Simulation summary

| formula | space group | case | functional | result | observed |
|---|---|---|---|---|---|
| Ag3Cd3In | I4mm | - | r2SCAN, from the Fermi surface | mean plasma energy ħω_p 7.59 eV | - |
| Ba4Nb14O23 | Cmmm | - | r2SCAN meta-GGA | mass density 6.83 g/cm^3; energy relative to competing phases -2 meV per atom; atomization energy per atom 6.74 eV per atom; DOS at EF 0.24 per eV per atom | - |
| CaNiIr | Imma | - | r2SCAN meta-GGA | average vacancy-set energy 1.60 eV | - |
| Ni5Ge3 | C2/c | - | r2SCAN meta-GGA | ωp 3.40 eV; Fermi-surface rms average of vF 3.08 ×10⁵ m/s; ρλ 14.4 ×10⁻¹⁶ Ω m²; lowest Drude plasma frequency 3.12 eV; ωp,max 3.57 eV; product of bulk resistivity and mean free path (ρ0λ) along the optimal axis 13.1 ×10⁻¹⁶ Ω m² | - |
| ScPt2Ga4 | R-3m | - | GGA-PBEsol | elastic stiffness coefficient c33 211.1 GPa; elastic stiffness coefficient c44 35.05 GPa; Hill-averaged Poisson ratio 0.357; longitudinal sound speed in the polycrystalline material 4.321 km s⁻¹; transverse elastic wave velocity in the polycrystal 2.036 km s⁻¹; elastic-constant Debye temperature TD 268.7 K | - |
| Ag2SO4 | I-42m | - | r2SCAN meta-GGA | formation energy -0.96 eV per atom | Ag2SO4 (Fddd): formation enthalpy -716 kJ/mol (298.15 K, evaluated thermochemical table) |
| Ag7Sn | Fm-3m | (111)-plane biaxial strain: +0.5% | HSE06 hybrid DFT | volume per atom 18.4 Å³/atom | - |
| KB6 | Pm-3m | - | r2SCAN meta-GGA | formation energy -0.08 eV per atom | - |